DFT results

| Crystal | System | Functional | E_g (G0W0/HSE06) [eV] | Minimum spin-conserving direct band gap (HSE06+G0W0) [eV] | Splitting between majority- and minority-spin conduction band edges in HSE06-based G0W0 [eV] | Energy separation between spin-up and spin-down valence band maxima from one-shot GW on HSE06 [eV] | experimental value |
|---|---|---|---|---|---|---|---|
| manganosite (manganese monoxide) | start: HSE06 | G₀W₀@HSE06 | 3.71 | 4.32 | 0.00 | 0.00 | band gap 3.9 eV |